DFT results

SrFe<sub>8</sub>Sc<sub>4</sub>V<sub>2</sub>O<sub>24</sub> (P-3m1) / r2SCAN+U / highest magnetic moment on any atom: 3.85 Bohr magnetons / volume magnetization μ<sub>0M</sub>: 0.00 T / min(E<sub>non</sub>-FM) − E<sub>FM</sub>: -196 meV per magnetic atom
La<sub>2</sub>NiInO<sub>6</sub> (lanthanum nickel indium oxide) (P2<sub>1</sub>/c) / r2SCAN+U / highest magnetic moment on any atom: 1.09 Bohr magnetons / volume magnetization μ<sub>0M</sub>: 0.09 T / min(E<sub>non</sub>-FM) − E<sub>FM</sub>: 11 meV per magnetic atom
Sr<sub>2</sub>MnSi<sub>2</sub>O<sub>7</sub> (P-42<sub>1</sub>m) / r2SCAN+U+rVV10 / highest magnetic moment on any atom: 4.04 Bohr magnetons / volume magnetization μ<sub>0M</sub>: 0.00 T / min(E<sub>non</sub>-FM) − E<sub>FM</sub>: -2 meV per magnetic atom
Mn3Co3Ga2 (Pmmm) / DFT (r2SCAN) (remark: the magnetic order is undecided) / highest magnetic moment on any atom: 3.58 Bohr magnetons / volume magnetization μ<sub>0M</sub>: 1.75 T / magnitude of the spin polarization at the Fermi level: 22 % / min(E<sub>non</sub>-FM) − E<sub>FM</sub>: 2 meV per magnetic atom
Ti6Mn9Ga2Si (C2221) / DFT (r2SCAN) (remark: the magnetic order is undecided) / highest magnetic moment on any atom: 3.03 Bohr magnetons / volume magnetization μ<sub>0M</sub>: 0.19 T / magnitude of the spin polarization at the Fermi level: 5 %
Cu<sub>3</sub>ZrO<sub>4</sub> (copper zirconium oxide) (C2/m) / r2SCAN+U / highest magnetic moment on any atom: 0.66 Bohr magnetons / volume magnetization μ<sub>0M</sub>: 0.00 T / min(E<sub>non</sub>-FM) − E<sub>FM</sub>: -7 meV per magnetic atom
MAX-phase V<sub>2</sub>GaN / DFT (r2SCAN) / highest magnetic moment on any atom: 0.81 Bohr magnetons / volume magnetization μ<sub>0M</sub>: 0.00 T / magnitude of the spin polarization at the Fermi level: 0.00 % / min(E<sub>non</sub>-FM) − E<sub>FM</sub>: -10 meV per magnetic atom
Rb2NiSe3 (I4/mmm) / DFT (r2SCAN) / highest magnetic moment on any atom: 0.90 Bohr magnetons / volume magnetization μ<sub>0M</sub>: 0.00 T / magnitude of the spin polarization at the Fermi level: 0.00 % / min(E<sub>non</sub>-FM) − E<sub>FM</sub>: -5 meV per magnetic atom
Bi<sub>3</sub>O<sub>4</sub> (bismuth oxide) (P1) / r2SCAN+rVV10 / highest magnetic moment on any atom: 0.11 Bohr magnetons / volume magnetization μ<sub>0M</sub>: 0.00 T / magnitude of the spin polarization at the Fermi level: 51 % / min(E<sub>non</sub>-FM) − E<sub>FM</sub>: 10 meV per magnetic atom
CsKCoH<sub>3</sub> (cesium potassium cobalt hydride) (P-3) / DFT (r2SCAN) (remark: the magnetic order is undecided) / highest magnetic moment on any atom: 1.65 Bohr magnetons / volume magnetization μ<sub>0M</sub>: 0.01 T / magnitude of the spin polarization at the Fermi level: 62 % / min(E<sub>non</sub>-FM) − E<sub>FM</sub>: -1 meV per magnetic atom
Ti<sub>5</sub>Si<sub>2</sub>O (C2/m) / DFT (r2SCAN) (remark: the magnetic order is undecided) / highest magnetic moment on any atom: 0.54 Bohr magnetons / volume magnetization μ<sub>0M</sub>: 0.00 T / magnitude of the spin polarization at the Fermi level: 0.00 % / min(E<sub>non</sub>-FM) − E<sub>FM</sub>: -2 meV per magnetic atom
intermetallic Mn<sub>5</sub>FeGa<sub>2</sub> (P-4m2) / DFT (r2SCAN) / highest magnetic moment on any atom: 3.67 Bohr magnetons / volume magnetization μ<sub>0M</sub>: 0.33 T / magnitude of the spin polarization at the Fermi level: 61 % / min(E<sub>non</sub>-FM) − E<sub>FM</sub>: -94 meV per magnetic atom
intermetallic YTiNb (P2<sub>1</sub>/m) / DFT (r2SCAN) / highest magnetic moment on any atom: 0.71 Bohr magnetons / volume magnetization μ<sub>0M</sub>: 0.01 T / magnitude of the spin polarization at the Fermi level: 4 %
intermetallic Co<sub>17</sub>Ni<sub>12</sub> (I-43m) / DFT (r2SCAN) / highest magnetic moment on any atom: 2.04 Bohr magnetons / volume magnetization μ<sub>0M</sub>: 1.48 T / magnitude of the spin polarization at the Fermi level: 71 % / min(E<sub>non</sub>-FM) − E<sub>FM</sub>: 33 meV per magnetic atom
CaV<sub>4</sub>Se<sub>8</sub> (calcium vanadium selenide) (F-43m) / DFT (r2SCAN) / highest magnetic moment on any atom: 1.64 Bohr magnetons / volume magnetization μ<sub>0M</sub>: 0.23 T / min(E<sub>non</sub>-FM) − E<sub>FM</sub>: 26 meV per magnetic atom
WMo2O6 (P-31m) / r2SCANh / highest magnetic moment on any atom: 1.18 Bohr magnetons / volume magnetization μ<sub>0M</sub>: 0.00 T
Mn<sub>4</sub>Co<sub>4</sub>C (manganese cobalt carbide) (I4/mmm) / DFT (r2SCAN) / highest magnetic moment on any atom: 3.62 Bohr magnetons / volume magnetization μ<sub>0M</sub>: 2.07 T / magnitude of the spin polarization at the Fermi level: 62 % / min(E<sub>non</sub>-FM) − E<sub>FM</sub>: 183.9 meV per magnetic atom
In<sub>2</sub>MoO<sub>5</sub> (indium molybdenum oxide) (Cc) / DFT (r2SCAN) / highest magnetic moment on any atom: 1.09 Bohr magnetons / volume magnetization μ<sub>0M</sub>: 0.00 T
SrMg<sub>2</sub>Ge (strontium magnesium germanide) (P4<sub>2</sub>/mmc) / DFT (r2SCAN) (remark: the magnetic order is undecided) / highest magnetic moment on any atom: 0.06 Bohr magnetons / volume magnetization μ<sub>0M</sub>: 0.04 T / magnitude of the spin polarization at the Fermi level: 54 %
LuFeC (lutetium iron carbide) (P4<sub>2</sub>/mmc) / DFT (r2SCAN) / highest magnetic moment on any atom: 1.95 Bohr magnetons / volume magnetization μ<sub>0M</sub>: 0.00 T / magnitude of the spin polarization at the Fermi level: 0.00 % / min(E<sub>non</sub>-FM) − E<sub>FM</sub>: -204 meV per magnetic atom
KFeTi<sub>3</sub>O<sub>8</sub> (potassium iron titanium oxide) (Cm) / r2SCAN+U / highest magnetic moment on any atom: 3.96 Bohr magnetons / volume magnetization μ<sub>0M</sub>: 0.00 T / min(E<sub>non</sub>-FM) − E<sub>FM</sub>: -2 meV per magnetic atom
Rh2Pt3Zn3 (Pmmm) / DFT (r2SCAN) / highest magnetic moment on any atom: 0.65 Bohr magnetons / volume magnetization μ<sub>0M</sub>: 0.00 T / magnitude of the spin polarization at the Fermi level: 0.00 % / min(E<sub>non</sub>-FM) − E<sub>FM</sub>: -8 meV per magnetic atom
NiTa<sub>2</sub>O<sub>6</sub> (nickel tantalum oxide) (Pbcn) / r2SCAN+U / highest magnetic moment on any atom: 1.71 Bohr magnetons / volume magnetization μ<sub>0M</sub>: 0.00 T / min(E<sub>non</sub>-FM) − E<sub>FM</sub>: -4 meV per magnetic atom; vs experimental value: NiTa2O6 (tri-rutile, P42/mnm): ordered moment 1.93 μB (for Ni, 2 K, neutron powder diffraction)
Sr<sub>2</sub>BiIrO<sub>6</sub> (strontium bismuth iridium oxide) (R-3) / DFT (r2SCAN) / highest magnetic moment on any atom: 0.81 Bohr magnetons / volume magnetization μ<sub>0M</sub>: 0.00 T / min(E<sub>non</sub>-FM) − E<sub>FM</sub>: -20 meV per magnetic atom